Computed values

CuAl₄ [C2/m] was studied in GGA-PBEsol, where its near-Fermi-level density of states (DOS, window half-width ≈ 0.4 eV) equals 0.358 states/eV per atom.
Within rSCAN, Ir₃Si₂ [P3̄m1] is found to have a near-Fermi-level density of states (DOS, window half-width ≈ 0.4 eV) of 0.202 states/eV per atom.
Within OFR2, Ba₂Zn₂Al [C2/m] is found to have a near-Fermi-level density of states (DOS, window half-width ≈ 0.4 eV) of 0.764 states/eV per atom.
Within GGA-PBEsol, the In_Sn defect in Ca₆Sn₂NS [Fm3̄m] (1/8 substitution) is found to have a near-Fermi-level density of states (DOS, window half-width ≈ 0.4 eV) of 0.490 states/eV per atom.
Within r²SCAN, the neutral Si_Al defect (8-fold site) in Fe₅Al₄Si [P4/mmm] (40 atoms per supercell) is found to have a near-Fermi-level density of states (DOS, window half-width ≈ 0.4 eV) of 0.779 states/eV per atom, a spin polarization P close to the Fermi level of -52.64 % and a maximum local spin moment of 1.085 μ_B.
Within r2SCAN-L, Co₃PtPd [R3m] (nonmagnetic calculation) is found to have a near-Fermi-level density of states (DOS, window half-width ≈ 0.4 eV) of 2.240 states/eV per atom.
Au₆Ag₅Cu [Immm] was studied in HSE12s, where its near-Fermi-level density of states (DOS, window half-width ≈ 0.4 eV) equals 0.228 states/eV per atom.
MnCdNi₂ [I4/mmm] (with the lattice vectors of MnCdAl₂) was studied in LDA, where its near-Fermi-level density of states (DOS, window half-width ≈ 0.4 eV) equals 0.666 states/eV per atom, its maximum local spin moment equals 3.658 μ_B, its magnetocrystalline anisotropy energy (MAE, easy axis positive) equals -0.073 meV/atom, its K_u equals -0.800 MJ/m³ and its local orbital moment on the most magnetic species equals 0.019 μ_B.
The neutral Bᵢ defect in MgPt₅Ag₂ [C2/m] (32 atoms per supercell) was studied in BLYP, where its near-Fermi-level density of states (DOS, window half-width ≈ 0.4 eV) equals 0.615 states/eV per atom.
N substituting for O (next to 2 Ir and 1 Ni) in IrNiO4 [I41md] (1 in 16) was studied in r2SCAN+rVV10, where its near-Fermi-level density of states (DOS, window half-width ≈ 0.4 eV) equals 0.432 states/eV per atom, its spin polarization P close to the Fermi level equals 18.18 %, its total magnetization of the cell equals 3.247 μ_B and its maximum local spin moment equals 1.049 μ_B.
Within HSE12s, the Zr_Co defect in L10 CoPt (1/16 substitution) is found to have a near-Fermi-level density of states (DOS, window half-width ≈ 0.4 eV) of 0.297 states/eV per atom, a spin polarization P close to the Fermi level of -25.19 %, a total magnetization of the cell of 38.75 μ_B and a maximum local spin moment of 2.599 μ_B.
Within LDA, CrAl₂ [Pnma] (ferromagnetic configuration) is found to have a near-Fermi-level density of states (DOS, window half-width ≈ 0.4 eV) of 0.645 states/eV per atom, a spin polarization P close to the Fermi level of 0.55 % and a maximum local spin moment of 1.429 μ_B.
CrAu2 [I4/mmm] (+2.4% uniaxial strain along [001], other dimensions held) was studied in LDA, where its near-Fermi-level density of states (DOS, window half-width ≈ 0.4 eV) equals 0.734 states/eV per atom, its maximum local spin moment equals 3.309 μ_B, its local orbital moment on the most magnetic species equals -0.045 μ_B, its strain energy equals 6.983 meV/atom and its axial stress under uniaxial loading (tensile positive) equals 5.892 GPa.
Ti₃Ru₂Cu [I4/mmm] (I4/mmm site ordering, fraction of unlike pairs = 67%) was studied in WC, where its near-Fermi-level density of states (DOS, window half-width ≈ 0.4 eV) equals 0.713 states/eV per atom.
Within HSE06, the neutral V_Si defect (site 2 of 3) in Zr₂Pt₃NiSi₄ [P4̄m2] (40 atoms per supercell) is found to have a near-Fermi-level density of states (DOS, window half-width ≈ 0.4 eV) of 0.346 states/eV per atom.
Within r2SCAN+D3(BJ)-ATM, Ti₃WSi₈ [C222] is found to have a near-Fermi-level density of states (DOS, window half-width ≈ 0.4 eV) of 0.317 states/eV per atom.
La₂Pt₄Al₃Sn [P4̄m2] was studied in HSE06, where its near-Fermi-level density of states (DOS, window half-width ≈ 0.4 eV) equals 0.461 states/eV per atom.
Within GGA-PBEsol, the neutral Ti_Al defect (8-fold site) in TiCo₂Al₃ [P4/mmm] (24 atoms per supercell) is found to have a near-Fermi-level density of states (DOS, window half-width ≈ 0.4 eV) of 0.622 states/eV per atom.
Mn substituting for Ni in Hf4NiSi [I422] (1 in 4) was studied in HISS (remark: doubtful: the average over energy may be far from the value at the Fermi level itself, and can even change the other way), where its near-Fermi-level density of states (DOS, window half-width ≈ 0.4 eV) equals 0.643 states/eV per atom.
Si₃C₂Sn [P3m1] ((0001) plane strained biaxially by +1.5%) was studied in LDA, where its near-Fermi-level density of states (DOS, window half-width ≈ 0.4 eV) equals 0.118 states/eV per atom.
A neutral H interstitial in MgRhNiIn [F-43m] (32-atom cell) was studied in vdW-DF3-opt2 (remark: doubtful), where its near-Fermi-level density of states (DOS, window half-width ≈ 0.4 eV) equals 0.446 states/eV per atom.
Within r2SCAN+SOC, Ge₄C [P1̄] is found to have a near-Fermi-level density of states (DOS, window half-width ≈ 0.4 eV) of 0.055 states/eV per atom.
Within r2SCAN+rVV10, the Ta_Co defect in Co₂B [I4/mcm] (1/16 substitution) is found to have a near-Fermi-level density of states (DOS, window half-width ≈ 0.4 eV) of 0.645 states/eV per atom, a spin polarization P close to the Fermi level of -46.06 %, a total magnetization of the cell of 17.39 μ_B and a maximum local spin moment of 1.645 μ_B.
Within r2SCAN+D3(BJ), the Mo_Ta defect in TiTaIr₂ [P4/mmm] (1/8 substitution) is found to have a near-Fermi-level density of states (DOS, window half-width ≈ 0.4 eV) of 0.579 states/eV per atom.
Fe₃Pt₂Pd [Imma] (ferromagnetic configuration) was studied in r²SCAN, where its near-Fermi-level density of states (DOS, window half-width ≈ 0.4 eV) equals 0.630 states/eV per atom, its spin polarization P close to the Fermi level equals -57.28 % and its maximum local spin moment equals 3.243 μ_B.
Mo substituting for W (site 4 of 5) in V2W5C2N5 [P3m1] (20% Mo) was studied in GGA-PBEsol, where its near-Fermi-level density of states (DOS, window half-width ≈ 0.4 eV) equals 0.329 states/eV per atom.
Within HSE06, Ag₅Si [Amm2] is found to have a near-Fermi-level density of states (DOS, window half-width ≈ 0.4 eV) of 0.287 states/eV per atom.
Within HSE06, NpGa₂ [P6/mmm] is found to have a near-Fermi-level density of states (DOS, window half-width ≈ 0.4 eV) of 0.468 states/eV per atom, a spin polarization P close to the Fermi level of 20.76 % and a maximum local spin moment of 3.827 μ_B.
The neutral v_V defect in Ta₂VN₃ [P6̄m2] (24 atoms per supercell) was studied in GGA-PBEsol, where its near-Fermi-level density of states (DOS, window half-width ≈ 0.4 eV) equals 0.355 states/eV per atom, its spin polarization P close to the Fermi level equals 18.63 %, its total magnetization of the cell equals 1.357 μ_B and its maximum local spin moment equals 0.413 μ_B.
Within GGA-PBEsol, ferberite (FeWO₄) [P2/c] ((001) plane strained biaxially by +2.25%) is found to have a near-Fermi-level density of states (DOS, window half-width ≈ 0.4 eV) of 0.468 states/eV per atom, a spin polarization P close to the Fermi level of -99.86 %, a maximum local spin moment of 3.554 μ_B, a strain energy of 8.080 meV/atom and a direction-averaged in-plane stress σ_ip (positive for tension) of 5.571 GPa. As measured, FeWO4 (P2/c) has an ordered moment of 4.75 μB (for Fe, at 30 K, by neutron diffraction, on a powder).
The Y_Sc defect (6-fold site) in Sc₈C₃NS₃ [R3̄m] (1/16 substitution) was studied in HSE06, where its near-Fermi-level density of states (DOS, window half-width ≈ 0.4 eV) equals 0.209 states/eV per atom.
Within GGA-PBEsol, Fe8Pt4NiPd [Amm2] is found to have a near-Fermi-level density of states (DOS, window half-width ≈ 0.4 eV) of 1.033 states/eV per atom, a spin polarization P close to the Fermi level of -9.14 %, a maximum local spin moment of 2.739 μ_B and an excess enthalpy over a mechanical mixture of I4mm Fe₄Pt₂Ni and I4mm Fe₄Pt₂Pd of 13.91 meV/atom.